Experimentally, InN (P63mc) has a surface electron affinity of 5.7 eV. We ran HSE06 on a w-InN(10-10) slab (12.3 Å film) and found that its CBM depth below vacuum is 4.81 eV. When ScSn2 (I41/amd) is calculated with r²SCAN, the theoretical E_g (with SOC) is 0.00 eV. When Ba3FeO5 (Pnma) is calculated with HSE06, the largest unsigned sphere-projected magnetic moment among iron sites is 2.97 μB and the largest unsigned sphere-projected magnetic moment among oxygen sites is 0.16 μB. We ran MACE-MPA-0 (machine-learned potential) on ScPt2In (I-4m2) and found that its bulk modulus K is 137 GPa. When a Mg2GaGe(010) slab (P21/m) (4.0 Å film) is calculated with SOGGA (remark: doubtful: it includes the strain energy of another functional's geometry), the surface energy γ is 0.80 J m⁻². We ran r²SCAN+rVV10 on P21 HfZrO4(001) [ferroelectric hafnia (100)] on Pca21 ZrO2(100) and found that its W_sep is 3.72 J m⁻², its shortest film–substrate distance is 2.14 Å and its interfacial dipole is 0.163 eV. We ran r²SCAN on Ba2ZnGe3 (P63/mmc) and found that its formation enthalpy is -0.60 eV/atom. We ran r²SCAN on a PbAs2O6(0001) slab (P-31m) (remark: may be polar) and found that its surface energy γ is 1.79 J m⁻². We ran r²SCAN+U on MgInVO4 (P4122) (at 600 K) and found that its median MFP of heat-carrying phonons is 49 nm, its v_median of heat-carrying phonons is 3.5 km s⁻¹ and its median lifetime of the phonons responsible for heat conduction is 12 ps. When Pt2CoAl4 (P4/mmm) is calculated with MACE-MPA-0 (machine-learned potential), the lowest zone-center optical phonon frequency (negative if imaginary) is 87.87 1/cm. We ran r²SCAN on a stannite-type Cu2FeGeSe4(101) slab (outermost layer a half layer of Ge, subsurface Se) and found that its atom-projected moment m of the Fe atoms closest to the surface is 3.33 μB. When AgFe2SbTe4 (Aem2) (-2.4% biaxial strain in the (001) plane) is calculated with r²SCAN (remark: doubtful: it relaxed to a cell whose proportions differ from the given one's by over 8%), the V/N is 31.2 Å³ per atom. We ran r²SCAN on a LuZr2TaPbC3(0001) slab (R-3m) and found that its surface energy γ is 1.38 J m⁻². When SiSe2 (C2/c) is calculated with HSE06, the theoretical minimum direct energy gap is 1.750 eV. We ran r²SCAN on Y4Rh2Ga (R-3m) and found that its formation enthalpy is -0.68 eV/atom. We ran r²SCAN's bands fitted to HSE06's (with spin-orbit coupling) on TlCuO (I-4m2) (temperature: 300, bands: hse06, carriers: holes, doping: 19) and found that its SOC-included HSE06 gap of the input bands is 1.38 eV. We ran r²SCAN on MnIn2AlS6 (C2/c) and found that its root-mean-square displacement of aluminum atoms along a at 298 K is 0.101 Å, its rms displacement u_rms of Al along [010] at T = 298 K is 0.093 Å, its r.m.s. amplitude of thermal vibration of Al along the c-axis at T = 298 K is 0.099 Å, its root-mean-square displacement of sulfur atoms along a at 298 K is 0.127 Å, its rms displacement u_rms of S along [010] at T = 298 K is 0.108 Å and its r.m.s. amplitude of thermal vibration of S along the c-axis at T = 298 K is 0.098 Å. When zirconium-site aluminum in Ba4Zr3O10 (I4/mmm) (site 4e at 0 0 0.14) is calculated with r²SCAN with HSE06 band edges (remark: further charges may be stable), the unpaired-spin count for q = 0 is 1 and the unpaired-spin count for q = -1 is 0.00. When K3Fe2Se4 (Pnma) is calculated with r²SCAN, the mean-field ordering temperature is 856 K, the Θ_CW is -184 K, the bandwidth of the spin-wave dispersion is 132 meV, the maximum magnon velocity is 31 km s⁻¹ and the magnon velocity (minimum) is 3.0 km s⁻¹. We ran r²SCAN on KGaPbS4 (I-4) (on the lattice of KGaSnS4) and found that its bulk modulus K is 22 GPa. In the lab, CuCN2 (Cmcm) shows a volume of 10.86 Å³/atom (diffraction). We ran HSE06 on CuCN2 (P63/mmc) and found that its V/N is 10.4 Å³ per atom. We ran Boltzmann equation in r²SCAN on M-type LuTaO4 (C2/c) and found that its proportion of κ_L due to wave-like phonon tunnelling at room temperature (Boltzmann equation, r2SCAN) is 6.83 %, its ratio of maximum to minimum directional lattice thermal conductivity at room temperature from the Boltzmann transport equation with the r2SCAN functional is 1.60, its 300 K lattice thermal conductivity (LTC) in the lowest-κ direction from r2SCAN Boltzmann transport calculations is 4.25 W/(m·K), its average phonon broadening relative to mode frequency at room temperature from the BTE with the r2SCAN functional is 2.26 % and its mean phonon thermal conductivity at room temperature calculated with the r2SCAN functional is 5.7 W/(m·K). We ran r²SCAN on selenium-site chlorine next to the selenium vacancy in zinc-blende ZnSe (remark: the host may rearrange around Cl_Se–v_Se(+1); the host may rearrange around Cl_Se–v_Se(-1)) and found that its trap level E_t − E_v (+1/−1) is 1.58 eV. When LaPdSi (P-6m2) is calculated with PBEsol, the lowest zone-center optical phonon frequency (negative if imaginary) is 93.24 1/cm, the phonon resistivity ρ_ph perpendicular to c at room temperature is 42.67 μΩ-cm, the ρ_ph(300 K) along c is 178.0 μΩ-cm, the electron-phonon coupling constant λ is 0.969 and the electron MFP at room temperature is 3.051 nm. When Ba4LaTiNb3O15 (P3m1) is calculated with r²SCAN, the mean net atomic charge of Ba from Bader analysis is 1.60 e, the mean net atomic charge of La from Bader analysis is 2.21 e, the mean net atomic charge of Ti from Bader analysis is 2.34 e, the mean net atomic charge of Nb from Bader analysis is 2.79 e and the mean net atomic charge of O from Bader analysis is -1.29 e. When AgMgGaTe3 (C2221) is calculated with HSE06, the theoretical bandgap is 1.72 eV. We ran r²SCAN+rVV10 on CeSe4Br6 (P-1) and found that its cerium electric field gradient (V_zz) is -5.83 ×10²¹ V/m² and its η of the EFG at Ce is 0.49. When K4Ac3CdO8 (C2/m) is calculated with r²SCAN, the μ_Cd is 0.03 μB. When PtNi4 (I4/m) (-4.5% uniaxial strain along [110], other dimensions held) is calculated with r²SCAN (remark: without LO-TO splitting), the highest optical phonon frequency at Γ is 299 1/cm. We ran G0W0 with spin-orbit coupling on Ba2Ag2HfSe5 (C2/m) and found that its theoretical bandgap is 1.15 eV. When K7Ba5Cu7O12 (Cm) (temperature: 450) is calculated with HSE06, the phonon thermal conductivity along c at 450 K from Boltzmann transport calculations with the HSE06 hybrid functional is 1.09 W/(m·K). We ran r²SCAN+rVV10 with HSE06 band edges on the platinum (111)/molybdenum diselenide monolayer contact (remark: this method failed a lab check: a barrier's change between two contacts, against spectra) and found that its n-type SBH is 1.042 eV and its p-type SBH is 0.763 eV.